First-principles data

According to GAM, MoIrCo5Al (Amm2, #38) (-1.5% equibiaxial strain in (100), other strain components zero) has an energy relative to the unstrained structure of 11.50 meV atom⁻¹ and a mean biaxial stress (tension positive) of -9.343 GPa. According to r2SCAN meta-GGA, Ti3VC2As2 (P3m1, #156) has an interband ε_2 at 0.5 eV of 62, an interband ε_2 at 0.75 eV of 44, an interband ε_2 at 1 eV of 36, an interband ε_2 at 1.25 eV of 31, an interband ε_2 at 1.5 eV of 25 and an interband ε_2 at 2 eV of 18. At the r2SCAN+SOC level, C24H56BiI9N4 (P-1, #2) (+3% strain along [010], no Poisson relaxation) shows an average electron effective mass of 3.71 m0. At the r2SCAN meta-GGA level, Mo3Al2Ge4 (C2, #5) shows a stiffness matrix element C11 of 338 GPa, a stiffness matrix element C12 of 77.8 GPa, a stiffness matrix element C13 of 94.0 GPa, a stiffness matrix element C22 of 335 GPa, a stiffness matrix element C23 of 95.5 GPa and a stiffness matrix element C33 of 400 GPa. According to r2SCAN+rVV10, LiGa(NH2)4 (P21, #4) has a switching energy barrier ΔE (upper limit) of 442 meV atom⁻¹, a potential-well depth of the polar phase (upper limit) of 8.5 meV atom⁻¹ and an energy of the nonpolar reference structure relative to the polar phase of 8.5 meV atom⁻¹. At the DFT (PBEsol) level, LaFeSiH (P4/nmm, #129) shows a theoretical density of 6.01 g/cm3, a ΔE vs. competing phases of 15 meV atom⁻¹ and a DOS at the Fermi level of 0.50 per eV per atom. At the r2SCAN meta-GGA level, GdEr4Al15 (R-3m) shows a formation energy of -0.5 eV atom⁻¹. At the rev-vdW-DF2 level, Zr2AuAg (Cmmm, #65) (at the lattice parameters of Zr2AuZn) shows a calculated electronic band gap of 0.0 eV. According to r2SCAN+rVV10, NaAu2Sb2 (C2/m, #12) has a mean atoms-in-molecules (AIM) charge on Na of 0.85 e, a mean atoms-in-molecules (AIM) charge on Au of -0.54 e and a mean atoms-in-molecules (AIM) charge on Sb of 0.11 e. According to r2SCAN meta-GGA, Hf2PdAl2 (P4/mbm, #127) has a Hf 5d partial density of states at the Fermi level per eV per Hf atom of 0.51, a Pd 4d partial density of states at the Fermi level per eV per Pd atom of 0.097 and an Al 3p partial density of states at the Fermi level per eV per Al atom of 0.22. Experimentally, Ti3Al (P63/mmc) has a shear modulus of 59 GPa and a Poisson's ratio of 0.31 (polycrystal, 298 K). Experimentally, Ti3Al (α2, P63/mmc) has a Young's modulus of 145 GPa. At the DFT (PBEsol) level, L12 Ti3Al shows an electronic DOS in a window of about ±0.2 eV centered on the Fermi energy of 0.946 states/eV per atom, an average v_F of 2.331 10⁵ m/s, a shear modulus (VRH average) of 71.41 GPa, an E_Hill of 178.8 GPa, a structural energy difference relative to the P63/mmc form of 13.75 meV atom⁻¹ and a Poisson's ratio ν_H in the Hill approximation of 0.252. In the lab, U2V2O11 (monoclinic) shows a density of 5.54 g/cm³ (X-ray density). At the r2SCAN meta-GGA level, U2V2O11 (P21/c, #14) shows a convex hull distance ΔE_hull of 12 meV atom⁻¹, a cohesion energy of 6.33 eV atom⁻¹, a theoretical density of 5.18 g/cm3 and a formation energy per atom including spin-orbit coupling of -2.899 eV atom⁻¹.